Calculated properties

TaMoC (space group P4/nmm, No. 129) by PBEsol + SOC => ρa(300 K) 27 micro-ohm cm, c-axis resistivity at 300 K 33 micro-ohm cm
ThRh2 (space group P63/mmc) by PBEsol + SOC => ρa(300 K) 60 micro-ohm cm, c-axis resistivity at 300 K 80 micro-ohm cm
Cu6ZnGe (space group P-6m2, No. 187) by r²SCAN => ρa(300 K) 8.4 micro-ohm cm, c-axis resistivity at 300 K 5.3 micro-ohm cm
SrAg2Si2 (space group I4/mmm, No. 139) by r²SCAN => ρa(300 K) 12 micro-ohm cm, c-axis resistivity at 300 K 7.7 micro-ohm cm
In3Se2 (space group R-3m) by r²SCAN => ρa(300 K) 42 micro-ohm cm, c-axis resistivity at 300 K 45 micro-ohm cm
Nb2AlC MAX phase (space group P63/mmc) by r²SCAN => ρa(300 K) 12 micro-ohm cm, c-axis resistivity at 300 K 60 micro-ohm cm [measured: resistivity = 29.4 μΩ cm (ceramic), resistivity = 39 μΩ cm (295 K)]
TaNb2Mo3 (space group P4/mmm, No. 123) by PBEsol + SOC => ρa(300 K) 4.3 micro-ohm cm, c-axis resistivity at 300 K 5.5 micro-ohm cm
FePd2 (space group I4/mmm) by GGA-PBEsol => ρa(300 K) 2.2 micro-ohm cm, c-axis resistivity at 300 K 2.6 micro-ohm cm